DFT results

[PBEsol] B5Al3PSb7 (#25): formation enthalpy = 0.29 eV per atom
[LDA+SOC] CsCuS (#63), uniaxially strained by +1.2% along [010]: calculated band gap = 1.54 eV
[r2SCAN] Mg4TeSe3 (Pmn21): G = 16 GPa, Young's modulus (Y) = 43 GPa
[PET-MAD-S 1.6 (machine-learned potential)] KMgBiCl6 (#149) (remark: without LO-TO splitting): highest Γ-point phonon frequency = 279 cm-1
[r2SCAN] Ta3MoSi2 (#42): formation enthalpy = -0.52 eV per atom
[HSE06] Rb3Ba2PaO6 (#12): calculated smallest valence-to-conduction band separation at the same k-point = 4.69 eV, calculated band gap including spin-orbit coupling = 4.34 eV, calculated smallest same-k valence-to-conduction gap with SOC = 4.46 eV
[r2SCAN] BaSrAu2In2 (#164): σ_abs/V for a small spherical nanoparticle in water at λ = 400–700 nm = 39 μm²/μm³, σ_abs/V for a small spherical nanoparticle in water at λ = 700–1350 nm = 7.4 μm²/μm³
[SCAN+rVV10] NiRe2O8 (P-3), spins parallel: highest spin magnetic moment among all atomic sites = 1.700 μB
[r2SCAN] high-pressure clinoenstatite (MgSiO3) (C2/c): Fröhlich coupling constant α for electrons = 1.87, electron polaron binding energy = 164 meV, electron polaron mass = 0.61 m_e, Fröhlich polaron coupling constant for holes = 5.42, hole polaron binding energy = 510 meV, effective longitudinal optical phonon frequency = 86 meV
[CCSD(T) embedded in RPA+] bixbyite yttrium oxide, neutral vacant oxygen site (Va(O)), neutral charge state (remark: this method missed its lab check): E_f relative to half a free O2 molecule = 7.26 eV
[r²SCAN with spin–orbit coupling] Ta2Pt3S8 (#55), free carriers (electrons) (remark: The undoped crystal's own electrons and holes change the coefficient by 10 μV/K or more up to 10¹⁹ per cm³ at 900 K, and the second set's often at heavier doping and lower temperature too. Those values hang on the gap, and on giving electrons and holes the same relaxation time. r2SCAN usually makes a gap too narrow): maximum power factor per unit relaxation time (PF/τ) at 300 K = 11 ×10¹⁰ W/(m K² s), maximum power factor per unit relaxation time (PF/τ) at 600 K = 23 ×10¹⁰ W/(m K² s), maximum power factor per unit relaxation time (PF/τ) at 900 K = 32 ×10¹⁰ W/(m K² s)
[r2SCAN] Sc5Te2 (Cmcm): calculated band gap including spin-orbit coupling = 0.00 eV
[r²SCAN with HSE06 band edges] Ag2Ga2SeS3 (#5), silver-on-gallium antisite defect (Ag(Ga)) (remark: further charges may be stable): (−2/−1) double acceptor level above the valence band = 1.29 eV, (−2/−1) double acceptor level below the conduction band = 0.73 eV
[r²SCAN+rVV10] AlTiN2 (P4/mmm): incompressibility = 283 GPa
[LDA] B3 aluminum phosphide, uniaxially strained by +1.2% along [111]: frequency of the lowest Γ-point optical mode (negative values denote imaginary frequencies) = 434.3 cm-1, average electronic part of the relative permittivity = 8.342, polarization-averaged long-wavelength refractive index = 2.888, refractive index difference ne − no = 0.016; vs experiment: unstrained AlP (F-43m): electronic permittivity = 7.54, refractive index = 3.03 (near the band-gap wavelength)
[r²SCAN+rVV10] WOF3 (#63), two-dimensional (2D) nanosheet, 2 ML: energy of cleavage = 0.44 J m-2
[HSE06] La2NBi (#129) (remark: doubtful: it includes the strain energy of another functional's geometry): formation enthalpy = -1.45 eV per atom
[r2SCAN] Lu5Y3O12 (#24), T = 300 K: grain-interior phonon thermal conductivity parallel to a at 100 nm grain size = 5.0 W m⁻¹ K⁻¹, b-axis lattice thermal conductivity of a single 100 nm grain = 4.8 W m⁻¹ K⁻¹, κL along c in a single 100 nm grain = 4.8 W m⁻¹ K⁻¹
[r2SCAN] Zn3(BO3)(PO4) (Cm), at 600 K: median phonon MFP for thermal transport = 3.3 nm, median phonon group velocity (heat-carrying modes) = 2.4 km s⁻¹, thermal-conductivity-weighted median phonon lifetime = 1.2 ps
[r2SCAN] Pd2AgAu3 (#70): C44 = 54.6 GPa, C55 = 22.6 GPa, C66 = 54.4 GPa
[r²SCAN+rVV10] Tl2TcBr4Cl2 (#12): E_hull = 0.0 meV/atom, atomisation energy per atom = 3.17 eV per atom, density ρ = 5.85 g/cm³, E_form (SOC) = -0.914 eV per atom
[PBEsol] K3LuBr6 (#146): frequency of the lowest Γ-point optical mode (negative values denote imaginary frequencies) = 37.25 cm-1, average electronic part of the relative permittivity = 2.811, polarization-averaged long-wavelength refractive index = 1.677, refractive index difference ne − no = -0.001
[r²SCAN+U] MnTi4(PO4)6 (#148): Pugh's ductility index (B/G) = 2.02, longitudinal wave velocity = 7.96 km s⁻¹, S-wave velocity VS = 4.34 km s⁻¹, average sound speed v_avg = 4.84 km s⁻¹, ΘD = 617 K, minimum lattice thermal conductivity = 1.7 W m⁻¹ K⁻¹
[r²SCAN+U] KMnH2BP2O9 (#14): E_hull = 0.0 meV/atom, density ρ = 2.79 g/cm³